DFT results

DFT-PBEsol gives (2/3 CH3 + 1/3 CN)/Si(111) (ε = +1%) a grafting energy of 0.112 eV per site.

DFT-PBEsol gives antifluorite potassium selenide (remark: without LO-TO splitting) a highest zone-center phonon of 122 cm⁻¹.

DD-r2SCANH with spin-orbit coupling gives TaHfSrTlO6 in F-43m an excess of the least direct gap over the band gap by DD-r2SCANH of 0.36 eV.

PET-MAD-S 1.6 (machine-learned potential) gives hcp Ag in P63/mmc (-0.5% biaxial strain in the (0001) plane) a lowest optical phonon at the zone centre (negative if imaginary) of 65.86 cm⁻¹.

DFT-PBEsol predicts that Al2IrRh in P4/mmm (at the lattice parameters of RhNiAl2) has a resistivity from phonons at 300 K (in the basal plane) of 4.735 μΩ cm, a resistivity from phonons at 300 K (along c) of 5.011 μΩ cm, an electron-phonon coupling constant λ of 0.158 and an electrons' mean free path at 300 K of 66.42 nm.

DFT-PBE predicts that kotulskite (palladium monotelluride) has a volume of 22.6 Å³ per atom. Experiment gives it a volume of 21.17 Å³/atom (diffraction).

RPBE predicts that the (001) surface of LaNiAl in C2/m (remark: on (001), nearest to Al and Ni) has a barrier to splitting gaseous N2 in RPBE of 0.21 eV.

DFT-PBEsol gives ZnTlF3 in Pm-3m a density of 7.79 g/cm³.

DFT-r2SCAN gives FeLi3H5 in Imm2 a density of 1.98 g/cm³, an energy above competing phases of 56 meV/atom and a cohesive energy of 2.65 eV/atom.

r2SCAN+rVV10 gives CsSiI3 in R3m a volume of 40.7 Å³ per atom.

DFT-r2SCAN predicts that NiGe3P4 in P-43m has a density of 4.41 g/cm³, an energy above competing phases of 13 meV/atom and a cohesive energy of 3.89 eV/atom.

DFT-HSE06 gives LiGeBr3 in R3c a calculated least direct gap of 3.96 eV.

DFT-r2SCAN gives Ba2Cd3Sb4 in C222 a magnetic moment of 0.00 μB per atom.

DFT-PBEsol predicts that TiRhAl2 in P3m1 has a resistivity times mean free path, ρλ (mean over directions) of 9.925 10⁻¹⁶ Ω m², a resistivity times mean free path, ρλ (in the basal plane) of 8.931 10⁻¹⁶ Ω m², a resistivity times mean free path, ρλ (along c) of 12.77 10⁻¹⁶ Ω m², a Poisson's ratio (Hill average) of 0.293, a longitudinal speed of sound in a polycrystal of 6.035 km/s and a transverse speed of sound in a polycrystal of 3.263 km/s.

r2SCAN+U predicts that chromium dioxide in Cmcm has a largest atomic moment of 2.39 μB, a magnetisation of 0.00 T and a lead of parallel spins over the best other order of -4 meV per magnetic atom. Experimentally, CrO2 (rutile, P42/mnm) has a saturation magnetisation of 0.647 T (293 K).

DFT-PBEsol gives yttrium hexaboride in Pm-3m (at a pressure of 7.5 GPa) a density of states within about 0.2 eV of the Fermi level of 0.117 states/eV per atom.

PBE+D3(BJ) predicts that a sheet of InS in P63/mmc (3 layers) has a cleavage energy of 0.30 J/m².

GW (G₀W₀@PBE) predicts that TiPbBaO4 in I4mm has a calculated smallest direct gap of 3.581 eV.

DFT-r2SCAN predicts that Heusler InAg2Dy has a density of 9.82 g/cm³, an energy above competing phases of -35 meV/atom and a states at Fermi level of 0.33 per eV per atom.

r2SCAN+rVV10 gives Hg3Cs2Te4 in P4_2/mcm a volume of 37.4 Å³ per atom.

DFT-PBEsol gives rock salt zirconium nitride a bulk modulus of 270 GPa. When ZrN (Fm-3m) is measured, the bulk modulus is 216 GPa (single crystal, from measured single-crystal elastic constants).

PET-OMAD, quasi-harmonic to first order (on a structure that the potential relaxed and DFT didn't) gives HgCdP4N8 in P-4 a mean linear thermal expansion at 300 K by a learned potential of 4.0 10⁻⁶/K, a mean linear thermal expansion from 300 to 1000 K by a learned potential of 5.4 10⁻⁶/K, a thermal expansion along a at 300 K by a learned potential of 5.9 10⁻⁶/K, a thermal expansion along b at 300 K by a learned potential of 5.9 10⁻⁶/K and a thermal expansion along c at 300 K by a learned potential of 0.1 10⁻⁶/K.

PBEsol+D3(BJ) predicts that Rb in Im-3m has a volume of 78.8 Å³ per atom. Experiment gives it a volume of 88.23 Å³/atom (77 K, diffraction).

perturbation theory (r2SCAN) predicts that ordered GeSb0.5P1.5 in Pnma (temperature: 300, bands: hse06, carriers: holes, doping: 19) has an electronic permittivity, as AMSET was given it of 10.6.

r2SCAN+D4 predicts that a sheet of BiSbTe3 (two layers, turned 180°, Te over Te) has a calculated smallest direct gap of 0.954 eV.

MACE-MPA-0+D3(BJ) (machine-learned potential) gives cubic perovskite potassium magnesium fluoride a volume of 12.9 Å³ per atom. Measurements on KMgF3 (Pm-3m) find a volume of 12.70 Å³/atom (diffraction).

r2SCAN+U gives MoNb2KF6 in R-3m a density of 4.53 g/cm³, an energy above competing phases of 624 meV/atom and a states at Fermi level of 0.33 per eV per atom.

DFT-PBEsol predicts that Be2LiBS4 in Pmn2_1 has a volume of 14.4 Å³ per atom.

DFT-PBEsol gives ordered LaSb0.25P0.75 in Pm-3m a formation energy of -1.41 eV per atom.

DFT-HSE06 gives Ni2In-type SrF2 in P63/mmc a volume of 14.4 Å³ per atom. When SrF2 (Fm-3m) is measured, the volume is 16.26 Å³/atom (diffraction).

DFT-PBEsol gives ordered Na0.5Li0.5S in P6_3/mmc (under biaxial strain of +1.5% in the (0001) plane) a calculated smallest direct gap of 0.980 eV.

DFT-r2SCAN gives ZnIrCaH6 in F-43m a magnetic moment of 0.10 μB per atom.